Calculated properties

r2SCAN with HSE06 band edges gives Al on Sc's site in B-type Sc2O3 (C2/m) (site 4i at 0.47 0 0.18) a unpaired electrons (charge +1) of 1 and a unpaired electrons (charge 0) of 0.00.
PBEsol gives VFe5 (Cmmm) (remark: doubtful) a formation energy of -0.10 eV/atom.
r²SCAN predicts that perovskite GdVO3 has a density of 7.40 g/cm³, an energy above competing phases of -64 meV/atom and a cohesive energy of 6.69 eV/atom. As measured, GdVO3 (Pnma) has a density of 7.41 g/cm³ (perovskite, from unit-cell volume).
r²SCAN gives tetragonal Sr2MgCu4Ge3 (P-4m2, No. 115) a mean Bader basin volume (Sr) of 18.2 Å³, a mean Bader basin volume (Mg) of 7.2 Å³, a mean Bader basin volume (Cu) of 18.7 Å³ and a mean Bader basin volume (Ge) of 23.4 Å³.
SCAN gives TlBiTe2 (R-3m) a lattice constant a of 4.536 Å and a lattice constant c of 23.503 Å. Experimentally, it has a = 4.526, c = 23.12 Å (X-ray diffraction).
r2SCAN+rVV10 predicts that BaLaCuTe2Se (Cmcm) has a field gradient Vzz (Te) of 15.4 ×10²¹ V/m², a field gradient's asymmetry (Te) of 0.32, a field gradient Vzz (Se) of 13.1 ×10²¹ V/m² and a field gradient's asymmetry (Se) of 0.80.
r2SCAN+rVV10 predicts that tetragonal Ga2GeTe4 (I-4, No. 82) has a band centre from the valence band top (filled shells, Ge 4p) of -3.67 eV, an electrons per atom (filled shells, Te 5s) of 1.7, a band centre from the valence band top (filled shells, Te 5s) of -11.60 eV, an electrons per atom (filled shells, Te 5p) of 4.2 and a band centre from the valence band top (filled shells, Te 5p) of -3.11 eV.
r²SCAN predicts that Cu2MgO3 (Pmmn) has a formation energy of -1.47 eV/atom.
r²SCAN predicts that the (100) surface of lautite (CuAsS) (Pnma) (remark: on (100), next to Cu) has a barrier to splitting adsorbed H2O in r2SCAN of 2.44 eV, a barrier to splitting gaseous H2O in r2SCAN of 1.84 eV, an energy of H2O's fragments side by side in r2SCAN of 1.69 eV and a transition-state energy for splitting H2O in r2SCAN of 1.84 eV.
PBEsol gives hcp Au (P6_3/mmc, No. 194) (+1% uniaxial deformation along [11-20], cell otherwise fixed) a lowest optical phonon at the zone centre (negative if imaginary) of 37.44 cm⁻¹.
r²SCAN predicts that orthorhombic Ta2BC (Cmcm, No. 63) has a density of 14.11 g/cm³, an energy above competing phases of 46 meV/atom, a cohesive energy of 8.17 eV/atom and a states at Fermi level of 0.32 per eV per atom.
r²SCAN predicts that tetragonal Sc5CuGa4 (P4/mmm, No. 123) has a mean Bader charge (Sc) of 1.40 e, a mean Bader charge (Cu) of -1.45 e and a mean Bader charge (Ga) of -1.39 e.
r²SCAN predicts that hexagonal Pd6Sb2P (P-62m, No. 189) has an electrons per atom (filled shells, P 3p) of 3.5 and a band centre from the Fermi level (filled shells, P 3p) of -5.69 eV.
HSE06 predicts that tetragonal Mg2La2Pd (I4/mmm, No. 139) (+3% (001) biaxial strain) has an energy relative to the unstrained cell of 8.808 meV/atom and a mean in-plane stress, positive in tension of 1.791 GPa.
PBEsol+DMFT gives tetragonal ScMnRh2 (P4/mmm, No. 123) a largest lasting moment of a d shell in the paramagnet of 3.888 μB and a largest instantaneous moment of a d shell of 4.001 μB.
r²SCAN predicts that CaGeO3 wollastonite (P-1) has a bulk modulus of 88 GPa. As measured, it has a bulk modulus of 82 GPa (wollastonite).
r²SCAN predicts that trigonal Mg3Se2S (P-3m1, No. 164) has a formation energy of -1.52 eV/atom.
r²SCAN predicts that tetragonal CoIr2Ga3 (P4/mmm, No. 123) has an electrons per atom (filled shells, Co 3d) of 8.0, a band centre from the Fermi level (filled shells, Co 3d) of -2.00 eV, an electrons per atom (filled shells, Ir 5d) of 8.1, a band centre from the Fermi level (filled shells, Ir 5d) of -3.40 eV, an electrons per atom (filled shells, Ga 4s) of 1.0 and a band centre from the Fermi level (filled shells, Ga 4s) of -8.32 eV.
PBEsol predicts that orthorhombic RuSi (Pnma, No. 62) (remark: without LO-TO splitting) has a highest zone-center phonon of 434 cm-1.
PET-OMAD-S (machine-learned potential) predicts that cubic Nb6InBi (Pm-3, No. 200) has a transverse speed of sound in a polycrystal of 2.185 km/s and an elastic Debye temperature of 277.0 K.
PBEsol+DMFT at 600 K with no U on the anions, paramagnetic, at long wavelengths gives mullite-type Bi2Fe4O9 a long-wave refractive index by DMFT of 2.191.
r2SCAN+U gives the (100) surface of CaFeSbO5 (C2/c) a surface energy of 1.22 J/m2.
r2SCAN+rVV10 with HSE06 band edges predicts that substitutional K on the Ba site in tetragonal Ba3InSe4Br (I4/mcm, No. 140) (Wyckoff site 8h, x = 0.15, y = 0.65, z = 0) (remark: further charges may be stable) has a zero phonon line (electron capture at charge 0) of 2.49 eV, a relaxation energy (electron capture at charge 0) of 0.95 eV, a mean phonon energy (electron capture at charge 0) of 16 meV, a lower bound on the Huang Rhys factor (electron capture at charge 0) of 57.3, a classical barrier to nonradiative capture (electron capture at charge 0) of 0.63 eV and an emission peak if radiative (electron capture at charge 0) of 1.55 eV.
r2SCAN+rVV10 predicts that monoclinic C9H15ClN2O3 (P2_1, No. 4) has a gap slope with pressure of -121 meV/GPa, a theoretical gap slope with log volume of 1.80 eV, a theoretical least direct gap slope with log volume of 1.80 eV and a hydrostatic bulk modulus of 14.8 GPa.
r²SCAN predicts that hexagonal V3S4 (P6_3/m, No. 176) has a formation energy of -1.26 eV/atom.
HISS predicts that Sr2Pb4Te3Se3 (C2/m) has an electron effective mass of 0.24 m_e.
r²SCAN gives orthorhombic La3Ni3Ga (Cmcm, No. 63) a mean Bader basin volume (La) of 23.7 Å³, a mean Bader basin volume (Ni) of 18.8 Å³ and a mean Bader basin volume (Ga) of 20.6 Å³.
r²SCAN gives monoclinic Cs2Cu3TiF12 (P2_1/c, No. 14) a volume of 15.8 Å³/atom.
r2SCAN+rVV10 predicts that a Fd-3m HfMo2(100)/P6_3/mmc NiAs(10-11) junction has a work of separation of 4.31 J/m², a shortest distance across of 2.46 Å and a contact potential of -1.08 eV.
r2SCAN+U+rVV10 predicts that trigonal Cs2CaMnBr6 (P-3m1, No. 164) has a field gradient Vzz (Br) of 9.44 ×10²¹ V/m², a field gradient's asymmetry (Br) of 0.73, a quadrupole coupling size (Br) of 70.4 MHz and a highest NQR line (Br) of 38.2 MHz.
r2SCAN shifted to the HSE06 gap predicts that orthorhombic ZrNbO4 (Cmmm, No. 65) has a refractive index at long wavelengths of 2.86, an electronic permittivity of 8.18, a refractive index at 589 nm of 2.04, a birefringence at long wavelengths of 1.048, a birefringence at 589 nm of 2.631 and an onset of direct absorption at 1 per μm of 1.59 eV.
r²SCAN gives cubic Co7Al (Fm-3m, No. 225) a shear modulus of 68 GPa.